{"compound": "4Ha-NbSe₂", "method": "r2SCAN+rVV10", "percent change of axes for 1 percent of volume (a)": 0.13, "percent change of axes for 1 percent of volume (c)": 0.74}
{"compound": "BiIn3Te2", "space_group": "I4/mmm", "method": "r2SCAN+rVV10", "unscreened plasma energy of free electrons [eV]": 5.80, "least unscreened plasma energy over polarisations [eV]": 4.49, "lowest plasmon [eV]": 13.75, "plasmonic quality −ε1/ε2 at 633 nm": 0.22, "sunlight absorbed by an opaque piece [%]": 38, "daylight through a 10 nm film [%]": 21}
{"compound": "AuBaSn₂Zn", "space_group": "I4̄m2, no. 119", "method": "r2SCAN", "volume [Å³/atom]": 26.3}
{"compound": "SrTiN₂(001)/cubic CdSe(100) interface", "method": "r2SCAN+rVV10 with HSE06 band edges", "valence offset (film less substrate) [eV]": 0.72, "conduction offset (film less substrate) [eV]": 1.24}
{"compound": "CuKO₂Rb₂", "space_group": "Pnnm, no. 58", "method": "r2SCAN", "energy above hull [meV/atom]": 45, "cohesive energy [eV/atom]": 3.10, "density [g/cm³]": 3.72}
{"compound": "HfLaNO₂", "space_group": "I2₁2₁2₁, no. 24", "method": "r2SCAN", "electronic permittivity": 5.81, "ionic permittivity": 37.3, "refractive index": 2.41, "birefringence": 0.142, "reflectance below the gap": 0.171, "electronic polarisability [Å³ per formula unit]": 10.2}
{"compound": "Sr3AgAl3Ge2", "space_group": "P-62m", "method": "r2SCAN", "field gradient Vzz (Al) [×10²¹ V/m²]": -1.35, "field gradient's asymmetry (Al)": 0.07, "quadrupole coupling size (Al) [MHz]": 4.80, "highest NQR line (Al) [MHz]": 1.44, "field gradient Vzz (Ge) [×10²¹ V/m²]": -16.7, "field gradient's asymmetry (Ge)": 0.00}
{"compound": "Sr4CaF10", "space_group": "I4/m", "system": "at 600 K", "method": "r2SCAN", "lattice thermal conductivity within one 100 nm grain (a) [W/(m K)]": 2.2, "lattice thermal conductivity within one 100 nm grain (b) [W/(m K)]": 2.2, "lattice thermal conductivity within one 100 nm grain (c) [W/(m K)]": 2.3}
{"compound": "a-Sn₀.₆₅Ga₀.₂₉In₀.₀₆O₁.₈₂", "method": "r2SCAN+rVV10", "remark": "a learned potential made the glass", "harmonic heat capacity (100 K) [J/(g K)]": 0.163, "harmonic heat capacity (150 K) [J/(g K)]": 0.246, "harmonic heat capacity (200 K) [J/(g K)]": 0.311, "harmonic heat capacity (250 K) [J/(g K)]": 0.360, "harmonic heat capacity (300 K) [J/(g K)]": 0.396, "harmonic heat capacity (400 K) [J/(g K)]": 0.443}
{"compound": "BiNa₅O₅", "space_group": "C2/m, no. 12", "method": "r2SCAN", "field gradient Vzz (Bi) [×10²¹ V/m²]": 46.5, "field gradient's asymmetry (Bi)": 0.16, "quadrupole coupling size (Bi) [MHz]": 475, "highest NQR line (Bi) [MHz]": 79.0}
{"compound": "B₂CaO₆Sn", "space_group": "R3̄, no. 148", "system": "fluorine incorporated on the oxygen sublattice", "method": "r2SCAN with HSE06 band edges", "emission width at 300 K (hole capture at charge -1) [eV]": 0.78}
{"compound": "Ag₂GeS₃SeZn", "space_group": "Cm, no. 8", "method": "HSE12s", "lowest optical phonon at the zone centre (negative if imaginary) [cm⁻¹]": 50.12}
{"compound": "I4/mcm Ba3SiO5(110) on I41/amd TiO2(101)", "method": "r2SCAN+rVV10", "work of separation [J/m²]": 1.62, "shortest distance across [Å]": 1.77, "interface dipole [eV]": -3.03}
{"compound": "CuNi7Sn8", "space_group": "P-3m1", "method": "PBEsol", "energy of formation [eV/atom]": -0.28}
{"compound": "AgZnPO4", "space_group": "P21", "system": "N on O's site, site 2a at 0.23 0.17 0.68", "method": "r2SCAN with HSE06 band edges", "remark": "further charges may be stable", "zero phonon line (electron capture at charge 0) [eV]": 1.64, "relaxation energy (electron capture at charge 0) [eV]": 0.97, "mean phonon energy (electron capture at charge 0) [meV]": 77, "classical barrier to nonradiative capture (electron capture at charge 0) [eV]": 0.12}
{"compound": "As₃BaZn₃", "space_group": "Pm3̄n, no. 223", "method": "r2SCAN", "reflectance (450 nm) [%]": 39, "reflectance (550 nm) [%]": 29, "reflectance (633 nm) [%]": 25, "reflectance (650 nm) [%]": 24}
{"compound": "Ge₂La₆MgSe₁₄", "space_group": "P3, no. 143", "method": "r2SCAN+rVV10 and r2SCAN", "electron Frohlich coupling": 1.52, "electron polaron binding [meV]": 37, "electron polaron mass [m_e]": 1.0, "hole Frohlich coupling": 1.25, "hole polaron binding [meV]": 31, "hole polaron mass [m_e]": 0.62}
{"compound": "Ba₂O₆PdY", "space_group": "Fm3̄m, no. 225", "method": "r2SCAN", "energy of formation [eV/atom]": -2.39}
{"compound": "KO₆Os₂", "space_group": "P1̄, no. 2", "measured": "KO6Os2 (Fd-3m): volume 14.25 Å³/atom (diffraction)", "method": "r2SCAN", "volume [Å³/atom]": 12.4}
{"compound": "GeLaRbSe₄", "space_group": "P2₁, no. 4", "method": "r2SCAN+rVV10", "energy above hull [meV/atom]": 0.0, "cohesive energy [eV/atom]": 4.25, "density [g/cm³]": 4.76}
{"compound": "B₂CuNi₅", "space_group": "Immm, no. 71", "method": "r2SCAN", "unscreened plasma energy of free electrons [eV]": 4.44, "least unscreened plasma energy over polarisations [eV]": 3.99, "lowest plasmon [eV]": 10.95, "plasmonic quality −ε1/ε2 at 633 nm": 0.22, "sunlight absorbed by an opaque piece [%]": 38, "daylight through a 10 nm film [%]": 28}
{"compound": "S", "space_group": "P2₁/c, no. 14", "system": "+2% biaxial strain in the (010) plane", "method": "rev-vdW-DF2", "remark": "doubtful", "mean electron mass [m_e]": 1.71}
{"compound": "In₃PaSn₂Te₆", "space_group": "C2/m, no. 12", "method": "r2SCAN+rVV10", "band centre from the valence band top (filled shells, Te 5p) [eV]": -2.81}
{"compound": "Ga₃SnSr₂Zn₄(100)", "space_group": "P4̄m2, no. 115", "system": "top layer SrZn₂Ga₂, then SrZn₂GaSn", "method": "r2SCAN", "work function [eV]": 3.75}
{"compound": "AlBiSe₃", "space_group": "R3m, no. 160", "method": "r2SCAN+D3(BJ)", "lowest optical phonon at the zone centre (negative if imaginary) [cm⁻¹]": 48.33}
{"compound": "CoHf₄Ni₃", "space_group": "Pmm2, no. 25", "method": "r2SCAN", "log moment slope with log volume": 4.25, "hydrostatic bulk modulus [GPa]": 158}
{"compound": "amorphous Hf37Al28Y26La9 oxide", "method": "r2SCAN+rVV10", "remark": "a learned potential made the glass", "density [g/cm³]": 6.510, "Young's modulus [GPa]": 124.974, "mean coordination of the cations": 5.836, "mean bond length [Å]": 2.136, "formation energy [eV/atom]": -3.647}
{"compound": "La8Sn5Te", "space_group": "I-4", "method": "r2SCAN", "states at Fermi level with spin-orbit coupling [per eV per atom]": 0.69}
{"compound": "Fe₂InTh₂", "space_group": "Cmmm, no. 65", "method": "r2SCAN", "volume [Å³/atom]": 23.2}
{"compound": "Ni2CoSe4", "space_group": "Cm", "system": "(40-1) surface", "method": "r2SCAN+rVV10", "surface energy [J/m2]": 0.71}
{"compound": "MgO₄Pu", "space_group": "P2₁/c, no. 14", "method": "r2SCAN shifted to the HSE06 gap", "refractive index at 589 nm (at 12° from a)": 2.29, "refractive index at 589 nm (along b)": 2.42, "refractive index at 589 nm (at 13° from c)": 2.62}
{"compound": "Cr₃O₈Tl", "space_group": "C2/m, no. 12", "method": "r2SCAN+U", "energy of formation [eV/atom]": -1.77}